First-principles data

Crystal & Space group & Functional & Remark & Result & experimental value \\
\hline
CoRh3O6 & R3 & HSE06 & - & theoretical lowest direct bandgap 2.56 eV & - \\
alpha-SnS & Pnma & GW (G0W0@r²SCAN) & - & theoretical lowest direct bandgap 1.69 eV; Z_VBM 0.77; CBM quasiparticle weight Z 0.79; theoretical fundamental gap including spin–orbit effects 1.36 eV; theoretical direct gap E_g,dir with spin-orbit coupling included 1.67 eV & smallest direct gap 1.3 eV (orthorhombic, bulk), band gap 1.16 eV (orthorhombic (GeS-type, Pnma), single crystal, 20 K, x-polarised optical absorption) \\
Gd2RbCsO4 & P-6m2 & HSE06 & - & theoretical lowest direct bandgap 4.49 eV & - \\
RuGa2Sb6 & P-1 & HSE06 & - & theoretical lowest direct bandgap 0.66 eV; theoretical fundamental gap including spin–orbit effects 0.55 eV & - \\
Ba2YbRuO6 & Fm-3m & r2SCAN & - & theoretical lowest direct bandgap 0.60 eV & - \\
BeCa2Si2O7 & P-421m & GW (G0W0@r²SCAN) & - & theoretical lowest direct bandgap 8.60 eV; Z_VBM 0.81; CBM quasiparticle weight Z 0.87 & - \\
Tl2Sc2SnSe6 & C2/m & HSE06 & - & theoretical lowest direct bandgap 0.99 eV; theoretical fundamental gap including spin–orbit effects 0.55 eV; theoretical direct gap E_g,dir with spin-orbit coupling included 0.93 eV & - \\
RbTlI2 & R-3m & HSE06 & - & theoretical lowest direct bandgap 3.83 eV; theoretical fundamental gap including spin–orbit effects 3.44 eV; theoretical direct gap E_g,dir with spin-orbit coupling included 3.44 eV & - \\
C5H3BrOS & P21/c & r²SCAN+rVV10 & - & theoretical lowest direct bandgap 2.87 eV & - \\
BaGeSiO5 & Pna21 & HSE06 & - & theoretical lowest direct bandgap 5.85 eV; D_calc 4.13 g cm⁻³; signed distance to the hull of all other phases (positive above) 21 meV/atom & - \\
MnKPO4 & P-1 & HSE06 & - & theoretical lowest direct bandgap 4.76 eV & - \\
Al2Zn2O5 & Pmc21 & r2SCAN & - & theoretical lowest direct bandgap 2.58 eV & - \\
GaIn2CeCl6 & P21/c & r²SCAN+U & - & theoretical lowest direct bandgap 2.13 eV & - \\
MgCsAsCl6 & P312 & HSE06 & - & theoretical lowest direct bandgap 4.59 eV; theoretical fundamental gap including spin–orbit effects 4.42 eV; theoretical direct gap E_g,dir with spin-orbit coupling included 4.47 eV & - \\
PdSeBr2 & P-1 & HSE06 & - & theoretical lowest direct bandgap 1.91 eV; theoretical fundamental gap including spin–orbit effects 1.79 eV & - \\
TmPr2Tl3Te6 & C2/m & r²SCAN+rVV10 & 4f levels left out & theoretical lowest direct bandgap 1.39 eV; theoretical fundamental gap including spin–orbit effects 0.60 eV; theoretical direct gap E_g,dir with spin-orbit coupling included 1.20 eV & - \\
MoNpBa2O6 & I4/m & r²SCAN+U & - & theoretical lowest direct bandgap 1.06 eV; theoretical fundamental gap including spin–orbit effects 0.86 eV & - \\
Ta2BiO6F & Imma & HSE06 & - & theoretical lowest direct bandgap 3.81 eV; theoretical fundamental gap including spin–orbit effects 3.29 eV; theoretical direct gap E_g,dir with spin-orbit coupling included 3.31 eV & - \\
PdCu2F8 & C2/m & r²SCAN+U+rVV10 & - & theoretical lowest direct bandgap 1.98 eV & - \\
ordered Ga1.5Al0.5O3 & R-3 & HSE06 & - & theoretical lowest direct bandgap 5.45 eV; theoretical fundamental gap including spin–orbit effects 5.31 eV; D_calc 5.91 g cm⁻³; signed distance to the hull of all other phases (positive above) 29 meV/atom & Ga1.5Al0.5O3 (alloy, monoclinic beta, C2/m): band gap 5.15 eV (film, XPS energy loss onset) \\
RaLiAs & P63/mmc & HSE06 & - & theoretical lowest direct bandgap 1.30 eV; theoretical fundamental gap including spin–orbit effects 1.15 eV; theoretical direct gap E_g,dir with spin-orbit coupling included 1.15 eV & - \\
BaSnF4 & P4/nmm & HSE06 & - & theoretical lowest direct bandgap 4.52 eV & - \\
BiNaRb2Br6 & P21/c & HSE06 & - & theoretical lowest direct bandgap 4.25 eV; theoretical fundamental gap including spin–orbit effects 3.20 eV; theoretical direct gap E_g,dir with spin-orbit coupling included 3.20 eV & - \\
Dy3CdO2B2H8Br4F & Pm & HSE06 & 4f levels left out & theoretical lowest direct bandgap 4.64 eV & - \\